Simulation summary

NiAs-type CuSn was studied in r²SCAN, where its resistivity at 300 K (a) equals 5.4 μΩ cm and its resistivity at 300 K (c) equals 7.2 μΩ cm. Within r²SCAN, ScZnGe (P6₃/mmc, No. 194) is found to have a resistivity at 300 K (a) of 26 μΩ cm and a resistivity at 300 K (c) of 59 μΩ cm. TbCuSb2 (P4/nmm) was studied in r²SCAN, where its resistivity at 300 K (a) equals 14 μΩ cm and its resistivity at 300 K (c) equals 100 μΩ cm. HfZrC₂ (R-3m, No. 166) was studied in PBEsol + SOC, where its resistivity at 300 K (a) equals 15 μΩ cm and its resistivity at 300 K (c) equals 15 μΩ cm. MgTiRh (P4/nmm, No. 129) was studied in r²SCAN, where its resistivity at 300 K (a) equals 21 μΩ cm and its resistivity at 300 K (c) equals 52 μΩ cm. Within r²SCAN, RuN2 (Pnnm) is found to have a resistivity at 300 K (a) of 22 μΩ cm, a resistivity at 300 K (b) of 35 μΩ cm and a resistivity at 300 K (c) of 52 μΩ cm. YPd₅As (P4/mmm, No. 123) was studied in r²SCAN, where its resistivity at 300 K (a) equals 25 μΩ cm and its resistivity at 300 K (c) equals 16 μΩ cm. Within PBEsol + SOC, Zr5Sn3N (P63/mcm) is found to have a resistivity at 300 K (a) of 93 μΩ cm and a resistivity at 300 K (c) of 45 μΩ cm. Nb₂CTeSe (P3m1, No. 156) was studied in r²SCAN, where its resistivity at 300 K (a) equals 72 μΩ cm and its resistivity at 300 K (c) equals 1400 μΩ cm. Within r²SCAN, trigonal IrTe₂ is found to have a resistivity at 300 K (a) of 38 μΩ cm and a resistivity at 300 K (c) of 78 μΩ cm. Measurements on IrTe2 (C2/m) find a resistivity of 120 μΩ cm (polycrystal, 300 K, PPMS resistivity). Within r²SCAN, La2GaP (Cmcm) is found to have a resistivity at 300 K (a) of 69 μΩ cm, a resistivity at 300 K (b) of 1100 μΩ cm and a resistivity at 300 K (c) of 54 μΩ cm. Hf (P6₃/mmc, No. 194) was studied in r²SCAN, where its resistivity at 300 K (a) equals 46 μΩ cm and its resistivity at 300 K (c) equals 76 μΩ cm. As measured, Hf (hexagonal, P63/mmc) has a resistivity of 32 μΩ cm (single crystal, in the basal plane, 273 K) and a resistivity of 32.7 μΩ cm (single crystal, along c, 273 K).